Experimentally, W0.5Mo0.5SSe (alloy, P63/mmc) has an optical gap of 1.74 eV (nanostructure, UV-Vis absorbance). When ordered W0.5Mo0.5SSe in C2/m, #12 is calculated with HSEsol, the theoretical smallest direct gap is 1.998 eV.
We ran PBEsol on ZnO2 in Pa-3, #205 (uniaxial strain ∥ [110]: +2%) and found that its theoretical smallest direct gap is 2.328 eV.
When ordered CdS0.25Se0.25Te0.5 in P-4m2, #115 is calculated with HSE06, the theoretical smallest direct gap is 1.433 eV.
When ordered K2Si0.5Ge0.5P2 in I222, #23 (uniaxial strain ∥ [001]: +2%) is calculated with HSE06, the theoretical smallest direct gap is 2.275 eV.
We ran HSE06 on the (100) face of ordered PbSe0.75Te0.25 in Imm2, #44 (12.4 Å thick film) and found that its theoretical smallest direct gap is 1.087 eV.
Experiment gives ZrCuNaS3 (Cmcm) a band gap of 1.4 eV (powder, diffuse reflectance). When ZrCuNaS3 in Cmcm, #63 is calculated with r2SCAN, the theoretical smallest direct gap is 0.818 eV.
When CdSe (hexagonal, P63mc) is measured, the band gap is 1.74 eV. When CdSe in P63/mmc is calculated with HSE06, the theoretical smallest direct gap is 1.357 eV.
Measurements on GaP0.6As0.4 (alloy, F-43m) find a smallest direct gap of 2.16 eV (polycrystal, 1e+17 carriers per cm³, 300 K, electroreflectance). When Ga5P3As2 in Imm2 is calculated with SCAN, the theoretical smallest direct gap is 1.591 eV.
As measured, unstrained ZnSe0.5Te0.5 (alloy, F-43m) has a band gap of 2.12 eV. When ordered ZnSe0.5Te0.5 in R3m, #160 (+2% biaxial strain parallel to (0001)) is calculated with HSE06, the theoretical smallest direct gap is 1.513 eV.
When Al2InNP2 in I-4m2, #119 (uniaxial strain ∥ [001]: -4.5%) is calculated with LDA, the theoretical smallest direct gap is 0.580 eV.
We ran HSE06 on AlTaO4 in P21/c and found that its theoretical smallest direct gap is 5.383 eV.
When unstrained MgSe (zinc blende, F-43m) is measured, the band gap is 4.05 eV (300 K). We ran HSE06 on B1 MgSe (uniaxial strain ∥ [111]: -0.75%) and found that its theoretical smallest direct gap is 3.530 eV.